Simulation summary

compound, symmetry, case, experimental value, theory, remark, result
C26H18Se2, P-1, -, -, MGGAC, doubtful, hole mass (harmonic mean over directions) 4.019 m_e
Cu3Al3SiSe8, P-4, -, -, optPBE-vdW, doubtful, hole mass (harmonic mean over directions) 0.590 m_e
rutile-type ZrO2, P42/mnm, -, -, r2SCAN meta-GGA, -, hole mass (harmonic mean over directions) 1.940 m_e
ordered BeSnP0.5As1.5, C2, -, -, DFT-LDA, -, hole mass (harmonic mean over directions) 0.156 m_e
HgWF6, R-3m, -, -, DFT (PBEsol), -, hole mass (harmonic mean over directions) 2.354 m_e
NaSnGaF6, P312, -, -, mBEEF, -, hole mass (harmonic mean over directions) 1.128 m_e
ordered PbS0.2Te0.8, R-3m, +0.75% biaxial strain parallel to (11-20), -, DFT (PBEsol), -, "hole mass (harmonic mean over directions) 0.113 m_e; energy relative to the unstrained cell 0.946 meV/atom; mean in-plane stress, positive in tension 0.650 GPa"
BaCdO2, P3121, -, -, SCAN+rVV10, doubtful, hole mass (harmonic mean over directions) 4.210 m_e
Rb2CuCl3, I4/mmm, -, -, r2SCAN meta-GGA, -, hole mass (harmonic mean over directions) 2.633 m_e
ordered CsZn0.5Cd0.5As, P-4m2, -, -, r2SCAN meta-GGA, doubtful: the gap is so narrow that the bands may be inverted, hole mass (harmonic mean over directions) 0.463 m_e
ordered Sn0.2Si0.8C, Imm2, -, -, vdW-DF3-opt1, -, hole mass (harmonic mean over directions) 0.590 m_e
ordered Mg0.5Hg0.5SiP2, I-4, -, -, DFT (PBEsol), doubtful, hole mass (harmonic mean over directions) 0.367 m_e
anticotunnite Li2O, -, -, -, DFT (PBEsol), doubtful, hole mass (harmonic mean over directions) 1.500 m_e
ilmenite-type CaSnO3, -, -1.5% biaxial strain parallel to (0001), -, GLLB-SC, doubtful, hole mass (harmonic mean over directions) 2.872 m_e
ordered Si0.2Ge0.8, R-3m, external pressure of 4.5 GPa, -, DFT (PBEsol), doubtful: the gap is so narrow that the bands may be inverted, hole mass (harmonic mean over directions) 0.086 m_e
KTlCu4Nb2S8, Pm, -, -, r2SCAN meta-GGA, doubtful, hole mass (harmonic mean over directions) 1.235 m_e
MgPb2SSe2, Cmc21, -, -, BLYP, doubtful: it relaxed to a cell whose proportions differ from the given one's by over 8%, hole mass (harmonic mean over directions) 0.643 m_e
ScGe2NbO8, I-4, -, -, rMS-RPBEl, doubtful, hole mass (harmonic mean over directions) 1.575 m_e
B5P2AsSb2, P1, P1 order with 56% unlike pairs, -, DFT-LDA, -, hole mass (harmonic mean over directions) 0.284 m_e
Cs3AgGe4, Pmmn, -, -, DFT (PBEsol), -, hole mass (harmonic mean over directions) 0.391 m_e; shear modulus (Hill average) 8.79 GPa; Young's modulus (Hill average) 22.63 GPa; Poisson's ratio (Hill average) 0.287; longitudinal speed of sound in a polycrystal 2.511 km/s
LiCu3SSe, P3m1, -, -, r2SCAN meta-GGA, -, hole mass (harmonic mean over directions) 0.620 m_e
Ca3Mg2Cu2As4, P-3m1, -, -, DFT (PBEsol), doubtful: the gap is so narrow that the bands may be inverted, hole mass (harmonic mean over directions) 0.122 m_e
rhombohedral WS2, -, +3% [1-100]/[11-20] shear strain, "WS2 (single layer, P63/mmc): hole mass 0.4 m_e (monolayer, film, 110 K, ARPES)", DFT-LDA, -, hole mass (harmonic mean over directions) 0.730 m_e; energy relative to the unstrained cell 4.894 meV/atom; shear stress 3.086 GPa
MgCdZn2Se4, I-42m, -, -, r²SCAN+D3(BJ), -, hole mass (harmonic mean over directions) 0.351 m_e
As2S2Se, R-3m, in the Sc2S2Se lattice, -, DFT-LDA, -, hole mass (harmonic mean over directions) 0.217 m_e
C6H4ClNO, P21, -1% biaxial strain parallel to (100), -, r²SCAN+D4, -, "hole mass (harmonic mean over directions) 3.026 m_e; energy relative to the unstrained cell 0.125 meV/atom; mean in-plane stress, positive in tension -0.165 GPa"
Sr2AuAsO6, C2/m, +0.75% biaxial strain parallel to (010), -, r2SCAN meta-GGA, doubtful, hole mass (harmonic mean over directions) 3.043 m_e
SrCdSn2O6, R3, -, -, WC, doubtful, hole mass (harmonic mean over directions) 2.073 m_e
V2MoO8, Cmm2, -, -, DFT (PBEsol), -, hole mass (harmonic mean over directions) 1.881 m_e
BaMoSe4, I41/a, -, -, r2SCAN meta-GGA, -, hole mass (harmonic mean over directions) 1.004 m_e
AlNbO4, F-43m, -, -, EV93, doubtful, hole mass (harmonic mean over directions) 2.385 m_e
TlCuSe, P4/nmm, -, -, BEEF-vdW, -, hole mass (harmonic mean over directions) 0.571 m_e